At the r²SCAN level, Sr2ZnGe3 (P6_3/mmc) shows a volume per atom of 24.8 Å³/atom.
At the r2SCAN+rVV10 level, Hf16O31(O2) (P1) (NSP calculation) shows a volume per atom of 11.4 Å³/atom.
According to r²SCAN, Co3Ga5 (P-4n2) has a volume per atom of 13.3 Å³/atom.
According to r2SCAN+rVV10, In2Ge2S3 (R-3m) has a volume per atom of 23.9 Å³/atom.
At the r2SCAN+rVV10 level, Zn2PN3 (Cmc2_1) shows a volume per atom of 10.4 Å³/atom.
According to r2SCAN+rVV10, KAgZrTe2S (P2_1/m) has a volume per atom of 27.6 Å³/atom.
At the r²SCAN level, Co5Ga6 (Immm) shows a volume per atom of 12.4 Å³/atom.
At the r2SCAN+U level, chromium dichloride (Pnnm) shows a volume per atom of 23.5 Å³/atom. Experiment gives it a volume of 23.00 Å³/atom (diffraction).
At the LDA level, MgAs2 (I4_122) shows a volume per atom of 23.4 Å³/atom.
According to MS1, LaRuIn5 (P4/mmm) has a volume per atom of 23.9 Å³/atom.
According to r2SCAN+rVV10, ZrTi2Ag (P4/mmm) has a volume per atom of 18.4 Å³/atom.
At the r2SCAN+D4 level, SrAgO2 (P4/mmm) (-0.8% uniaxial strain parallel to [001]) shows a volume per atom of 14.6 Å³/atom.